{"compound": "perovskite potassium zinc fluoride", "space_group": "Pm-3m", "method": "a hybrid's calculation of manganese's light (HSE06 ΔSCF on r2SCAN+U's structure, scaled to measurement)", "energy of Mn²⁺'s emission [eV]": 2.137}
{"compound": "akimotoite (magnesium metasilicate)", "method": "a hybrid's calculation of manganese's light (HSE06 ΔSCF on r2SCAN+U's structure, scaled to measurement)", "energy of Mn²⁺'s emission [eV]": 1.753}
{"compound": "Ag2MgP2S6", "space_group": "C2/c", "method": "a hybrid's calculation of manganese's light (HSE06 ΔSCF on r2SCAN+U's structure, scaled to measurement)", "energy of Mn²⁺'s emission [eV]": 1.37}